Simulation summary

Ba2P2TeO9 [P-1] was studied in r²SCAN, where its 300 K volume equals 15.62 Å³ per atom, its ρ(300 K) equals 4.62 g/cc, its static-lattice bulk modulus equals 54 GPa, its 0 K bulk modulus equals 52 GPa, its 300 K bulk modulus equals 51 GPa and its constant-pressure heat capacity at room temperature equals 251 J/(mol K).
Within r²SCAN, α-tungsten monoboride (WB) [I4₁/amd, #141] is found to have a 300 K volume of 10.42 Å³ per atom, a ρ(300 K) of 15.51 g/cc, a static-lattice bulk modulus of 360 GPa, a 0 K bulk modulus of 354 GPa, a 300 K bulk modulus of 350 GPa and a constant-pressure heat capacity at room temperature of 38.2 J/(mol K). As measured, it has a volume of 10.27 Å³/atom (diffraction), a density of 15.3 g/cm³ (α, MoB type), a bulk modulus of 381 GPa (powder, radial X-ray diffraction in a diamond anvil cell to 36 GPa) and a heat capacity of 33.52 J/(mol K) (298.16 K).
Ta₅N₆ [P6₃/mcm, #193] was studied in r²SCAN, where its 300 K volume equals 11.12 Å³ per atom, its ρ(300 K) equals 13.42 g/cc, its static-lattice bulk modulus equals 309 GPa, its 0 K bulk modulus equals 303 GPa, its 300 K bulk modulus equals 300 GPa and its constant-pressure heat capacity at room temperature equals 208 J/(mol K). Measurements on it find a volume of 10.92 Å³/atom (diffraction) and a bulk modulus of 287 GPa (powder, synchrotron XRD in a diamond anvil cell to 41 GPa).
Within r²SCAN, B2 cobalt monoaluminide (CoAl) is found to have a 300 K volume of 11.51 Å³ per atom, a ρ(300 K) of 6.20 g/cc, a static-lattice bulk modulus of 173 GPa, a 0 K bulk modulus of 168 GPa, a 300 K bulk modulus of 165 GPa and a constant-pressure heat capacity at room temperature of 43.6 J/(mol K). Experimentally, CoAl (Pm-3m) has a density of 6.14 g/cm³ (B2, from lattice parameters) and a bulk modulus of 162 GPa.
alpha-aluminium oxide (Al2O3) [R3̄c, #167] was studied in r²SCAN, where its 300 K volume equals 8.59 Å³ per atom, its ρ(300 K) equals 3.94 g/cc, its static-lattice bulk modulus equals 256 GPa, its 0 K bulk modulus equals 248 GPa, its 300 K bulk modulus equals 247 GPa and its constant-pressure heat capacity at room temperature equals 80.0 J/(mol K). Measurements on it find a volume of 8.47 Å³/atom (diffraction), a density of 4 g/cm³ (hexagonal), a bulk modulus of 251 GPa (trigonal, polycrystal, 293 K) and a heat capacity of 78 J/(mol K) (corundum, 293 K).
TiVN₂ [P4/mmm, #123] was studied in r²SCAN, where its 300 K volume equals 9.37 Å³ per atom, its ρ(300 K) equals 5.62 g/cc, its static-lattice bulk modulus equals 281 GPa, its 0 K bulk modulus equals 274 GPa, its 300 K bulk modulus equals 271 GPa and its constant-pressure heat capacity at room temperature equals 76.0 J/(mol K).
SrTa₄O₁₁ [P6₃22, #182] was studied in r²SCAN, where its 300 K volume equals 13.22 Å³ per atom, its ρ(300 K) equals 7.75 g/cc, its static-lattice bulk modulus equals 187 GPa, its 0 K bulk modulus equals 184 GPa, its 300 K bulk modulus equals 183 GPa and its constant-pressure heat capacity at room temperature equals 302 J/(mol K). When it is measured, the volume is 13.05 Å³/atom (295 K, diffraction).
GeSi7 [P-43m] was studied in r²SCAN, where its 300 K volume equals 20.56 Å³ per atom, its ρ(300 K) equals 2.72 g/cc, its static-lattice bulk modulus equals 94 GPa, its 0 K bulk modulus equals 92 GPa, its 300 K bulk modulus equals 92 GPa and its constant-pressure heat capacity at room temperature equals 161.6 J/(mol K).
zirconium orthogermanate (ZrGeO4) [I4₁/a, #88] was studied in r²SCAN, where its 300 K volume equals 10.57 Å³ per atom, its ρ(300 K) equals 5.96 g/cc, its static-lattice bulk modulus equals 225 GPa, its 0 K bulk modulus equals 219 GPa, its 300 K bulk modulus equals 217 GPa and its constant-pressure heat capacity at room temperature equals 108.0 J/(mol K). Measurements on it find a volume of 10.41 Å³/atom (diffraction) and a bulk modulus of 238 GPa.
alpha-manganese monosulfide (MnS) [Fm3̄m, #225] was studied in r²SCAN, where its 300 K volume equals 17.51 Å³ per atom, its ρ(300 K) equals 4.12 g/cc, its static-lattice bulk modulus equals 84 GPa, its 0 K bulk modulus equals 82 GPa, its 300 K bulk modulus equals 80 GPa and its constant-pressure heat capacity at room temperature equals 47.8 J/(mol K). Experimentally, MnS (Fm-3m) has a volume of 17.82 Å³/atom (diffraction), a density of 4.0546 g/cm³ (alabandite, X-ray), a bulk modulus of 72 GPa (alabandite, powder, isothermal, static compression) and a heat capacity of 11.94 cal/(mol K) (α, 298.15 K, calorimetry).
Within r²SCAN, tetragonal dizinc titanate (Zn2TiO4) is found to have a 300 K volume of 10.90 Å³ per atom, a ρ(300 K) of 5.28 g/cc, a static-lattice bulk modulus of 179 GPa, a 0 K bulk modulus of 174 GPa, a 300 K bulk modulus of 171 GPa and a constant-pressure heat capacity at room temperature of 139.3 J/(mol K). In the lab, it shows a volume of 10.81 Å³/atom (diffraction). In the lab, Zn2TiO4 (Fd-3m) shows a heat capacity of 32.821 cal/(mol K) (298 K). In the lab, Zn2TiO4 (alloy, Fd-3m) shows a bulk modulus of 162 GPa (synchrotron XRD in a diamond-anvil cell). In the lab, Zn2TiO4 (spinel, Fd-3m) shows a density of 5.12 g/cm³.
trimagnesium diphosphide (Mg3P2) [Ia3̄, #206] was studied in r²SCAN, where its 300 K volume equals 21.91 Å³ per atom, its ρ(300 K) equals 2.04 g/cc, its static-lattice bulk modulus equals 62 GPa, its 0 K bulk modulus equals 60 GPa, its 300 K bulk modulus equals 60 GPa and its constant-pressure heat capacity at room temperature equals 111.5 J/(mol K). When it is measured, the volume is 21.65 Å³/atom (diffraction) and the density is 2.06 g/cm³ (cubic, anti-Mn2O3 type).
Hf3AlN [Cmcm] was studied in r²SCAN, where its 300 K volume equals 16.75 Å³ per atom, its ρ(300 K) equals 11.43 g/cc, its static-lattice bulk modulus equals 162 GPa, its 0 K bulk modulus equals 159 GPa, its 300 K bulk modulus equals 157 GPa and its constant-pressure heat capacity at room temperature equals 112.0 J/(mol K). In experiments on Hf3AlN (phase not stated), the density is 11.2 g/cm³ (ceramic), the bulk modulus is 149 GPa (ceramic) and the heat capacity is 124 J/(mol K) (ceramic, 298 K).
SrGeO3 [Pm-3m] was studied in r²SCAN, where its 300 K volume equals 11.17 Å³ per atom, its ρ(300 K) equals 6.19 g/cc, its static-lattice bulk modulus equals 193 GPa, its 0 K bulk modulus equals 185 GPa, its 300 K bulk modulus equals 180 GPa and its constant-pressure heat capacity at room temperature equals 102.0 J/(mol K). Experimentally, it has a bulk modulus of 194 GPa (powder X-ray diffraction in a diamond anvil cell). Experimentally, SrGeO3 (C2/c) has a volume of 15.91 Å³/atom (293 K, diffraction). Experimentally, SrGeO3 (triclinic, P-1) has a density of 4.47 g/cm³ (direct density measurement).
MnCoGe [P3m1, #156] was studied in r²SCAN, where its 300 K volume equals 12.97 Å³ per atom, its ρ(300 K) equals 7.96 g/cc, its static-lattice bulk modulus equals 123 GPa, its 0 K bulk modulus equals 120 GPa, its 300 K bulk modulus equals 118 GPa and its constant-pressure heat capacity at room temperature equals 71.7 J/(mol K).
Within r2SCAN+rVV10, Al2SbAs [I-42d] is found to have a 300 K volume of 25.92 Å³ per atom, a ρ(300 K) of 4.02 g/cc, a static-lattice bulk modulus of 66 GPa, a 0 K bulk modulus of 65 GPa, a 300 K bulk modulus of 65 GPa and a constant-pressure heat capacity at room temperature of 89.6 J/(mol K).
Within r²SCAN, perovskite SrIrO₃ [Pnma, #62] is found to have a 300 K volume of 12.43 Å³ per atom, a ρ(300 K) of 8.76 g/cc, a static-lattice bulk modulus of 189 GPa, a 0 K bulk modulus of 184 GPa, a 300 K bulk modulus of 182 GPa and a constant-pressure heat capacity at room temperature of 105.5 J/(mol K). When it is measured, the bulk modulus is 187.1 GPa.
Within r²SCAN, Ga₂GeSe [I4̄2d, #122] is found to have a 300 K volume of 23.97 Å³ per atom, a ρ(300 K) of 5.04 g/cc, a static-lattice bulk modulus of 60 GPa, a 0 K bulk modulus of 59 GPa, a 300 K bulk modulus of 57 GPa and a constant-pressure heat capacity at room temperature of 94.8 J/(mol K).
rhombohedral germanium monotelluride (GeTe) was studied in r2SCAN+rVV10, where its 300 K volume equals 27.51 Å³ per atom, its ρ(300 K) equals 6.04 g/cc, its static-lattice bulk modulus equals 34 GPa, its 0 K bulk modulus equals 34 GPa, its 300 K bulk modulus equals 32 GPa and its constant-pressure heat capacity at room temperature equals 49.4 J/(mol K). Experiment gives GeTe (R3m) a density of 6.14 g/cm³, a bulk modulus of 36.7 GPa (resonant ultrasound spectroscopy at room temperature) and a heat capacity of 52 J/(mol K). Experiment gives GeTe (Fm-3m) a volume of 27.27 Å³/atom (diffraction).
Within r²SCAN, pekovite (SrSi₂B₂O₈) is found to have a 300 K volume of 11.24 Å³ per atom, a ρ(300 K) of 3.33 g/cc, a static-lattice bulk modulus of 92 GPa, a 0 K bulk modulus of 93 GPa, a 300 K bulk modulus of 93 GPa and a constant-pressure heat capacity at room temperature of 187 J/(mol K). Experimentally, it has a volume of 11.08 Å³/atom (diffraction).
PbZrO3 [Pbam] was studied in r²SCAN, where its 300 K volume equals 14.50 Å³ per atom, its ρ(300 K) equals 7.94 g/cc, its static-lattice bulk modulus equals 123 GPa, its 0 K bulk modulus equals 120 GPa, its 300 K bulk modulus equals 118 GPa and its constant-pressure heat capacity at room temperature equals 105.5 J/(mol K). When PbZrO3 (Pbam) is measured, the volume is 14.25 Å³/atom (300 K, diffraction), the density is 8.3 g/cm³ and the bulk modulus is 102 GPa.
Within r²SCAN, Ca₄Bi₂O₉ [P3̄c1, #165] is found to have a 300 K volume of 14.62 Å³ per atom, a ρ(300 K) of 5.47 g/cc, a static-lattice bulk modulus of 109 GPa, a 0 K bulk modulus of 106 GPa, a 300 K bulk modulus of 104 GPa and a constant-pressure heat capacity at room temperature of 308 J/(mol K).
In3GaSb4 [P-43m] was studied in r2SCAN+rVV10, where its 300 K volume equals 33.24 Å³ per atom, its ρ(300 K) equals 5.63 g/cc, its static-lattice bulk modulus equals 48 GPa, its 0 K bulk modulus equals 47 GPa, its 300 K bulk modulus equals 47 GPa and its constant-pressure heat capacity at room temperature equals 193.6 J/(mol K).
Within r²SCAN, Ga8BiAs7 [F-43m] is found to have a 300 K volume of 23.99 Å³ per atom, a ρ(300 K) of 5.59 g/cc, a static-lattice bulk modulus of 66 GPa, a 0 K bulk modulus of 65 GPa, a 300 K bulk modulus of 64 GPa and a constant-pressure heat capacity at room temperature of 376 J/(mol K).
Within r2SCAN+rVV10, ordered Cd₀.₇₅Zn₀.₂₅Te [P4̄3m, #215] is found to have a 300 K volume of 33.07 Å³ per atom, a ρ(300 K) of 5.73 g/cc, a static-lattice bulk modulus of 45 GPa, a 0 K bulk modulus of 44 GPa, a 300 K bulk modulus of 44 GPa and a constant-pressure heat capacity at room temperature of 48.8 J/(mol K).
Within r²SCAN, CoNiSi₄ [P4/mmm, #123] is found to have a 300 K volume of 12.78 Å³ per atom, a ρ(300 K) of 4.98 g/cc, a static-lattice bulk modulus of 188 GPa, a 0 K bulk modulus of 183 GPa, a 300 K bulk modulus of 180 GPa and a constant-pressure heat capacity at room temperature of 127.8 J/(mol K).
tetragonal pentatantalum trisilicide (Ta5Si3) was studied in r²SCAN, where its 300 K volume equals 15.89 Å³ per atom, its ρ(300 K) equals 12.92 g/cc, its static-lattice bulk modulus equals 229 GPa, its 0 K bulk modulus equals 227 GPa, its 300 K bulk modulus equals 224 GPa and its constant-pressure heat capacity at room temperature equals 180.0 J/(mol K). When it is measured, the volume is 15.44 Å³/atom (diffraction), the density is 13.06 g/cm³ (X-ray) and the heat capacity is 181.34 J/(mol K) (298.15 K).
Within r²SCAN, orthorhombic tritantalum pentanitride (Ta3N5) is found to have a 300 K volume of 12.88 Å³ per atom, a ρ(300 K) of 9.88 g/cc, a static-lattice bulk modulus of 259 GPa, a 0 K bulk modulus of 254 GPa, a 300 K bulk modulus of 252 GPa and a constant-pressure heat capacity at room temperature of 145.6 J/(mol K). In experiments on it, the volume is 12.73 Å³/atom (diffraction) and the density is 9.85 g/cm³.
Within r2SCAN+rVV10, ordered In₀.₅Ga₀.₅Sb [I4̄2d, #122] is found to have a 300 K volume of 31.58 Å³ per atom, a ρ(300 K) of 5.63 g/cc, a static-lattice bulk modulus of 50 GPa, a 0 K bulk modulus of 50 GPa, a 300 K bulk modulus of 49 GPa and a constant-pressure heat capacity at room temperature of 48.2 J/(mol K).
anti-bixbyite trimagnesium dinitride (Mg3N2) was studied in r²SCAN, where its 300 K volume equals 12.42 Å³ per atom, its ρ(300 K) equals 2.70 g/cc, its static-lattice bulk modulus equals 119 GPa, its 0 K bulk modulus equals 115 GPa, its 300 K bulk modulus equals 114 GPa and its constant-pressure heat capacity at room temperature equals 94.0 J/(mol K). In experiments on it, the density is 2.71 g/cm³ (body-centred cubic) and the heat capacity is 25 cal/(mol K) (298.15 K).
TaPd [P4/nmm] was studied in r²SCAN, where its 300 K volume equals 16.51 Å³ per atom, its ρ(300 K) equals 14.45 g/cc, its static-lattice bulk modulus equals 220 GPa, its 0 K bulk modulus equals 218 GPa, its 300 K bulk modulus equals 213 GPa and its constant-pressure heat capacity at room temperature equals 49.4 J/(mol K).
delafossite palladium cobalt oxide (CoPdO2) [R3̄m, #166] was studied in r2SCAN+U, where its 300 K volume equals 10.36 Å³ per atom, its ρ(300 K) equals 7.91 g/cc, its static-lattice bulk modulus equals 220 GPa, its 0 K bulk modulus equals 213 GPa, its 300 K bulk modulus equals 211 GPa and its constant-pressure heat capacity at room temperature equals 70.8 J/(mol K). In experiments on CoPdO2 (R-3m), the bulk modulus is 224 GPa (3-layer polytype, powder, high-pressure XRD to 10 GPa).